First-principles data

r²SCAN gives Ba4CuIr2O9 (P1) a formation enthalpy of -2.00 eV atom⁻¹.
PET-MAD-S 1.6 (machine-learned potential) predicts that BaAg2SnS3Se (P1) has a formation enthalpy of -0.94 eV atom⁻¹.
HSE06 predicts that Ca3Nb2O8 (R-3m) has a formation enthalpy of -2.94 eV atom⁻¹.
r²SCAN gives V10Si6P (P-31m) a formation enthalpy of -0.66 eV atom⁻¹.
r²SCAN gives Zr2RuGe2 (C2/m) a formation enthalpy of -0.80 eV atom⁻¹.
PBEsol+SOC predicts that FrCs3I4 (Cmmm) (remark: doubtful: it includes the strain energy of another functional's geometry) has a formation enthalpy of -1.66 eV atom⁻¹.
r²SCAN predicts that La5Ni2Zn (I4/mcm) has a formation enthalpy of -0.21 eV atom⁻¹.
r²SCAN predicts that Ca2Cu2Sn3 (Cmcm) has a formation enthalpy of -0.42 eV atom⁻¹.
HSE06 gives CaSi2O5 (Pbam) a formation enthalpy of -2.90 eV atom⁻¹. When CaSi2O5 (P-1) is measured, the formation enthalpy is -2483 kJ/mol (by high-temperature oxide melt calorimetry).
r²SCAN+rVV10 gives C12H28BrN (I-4) a formation enthalpy of -0.19 eV atom⁻¹.
r²SCAN+U gives Li2Fe2NpO6 (C2/m) a formation enthalpy of -2.23 eV atom⁻¹.
RPA@r²SCAN predicts that Na5LiO6 (R32) has a formation enthalpy of -1.26 eV atom⁻¹.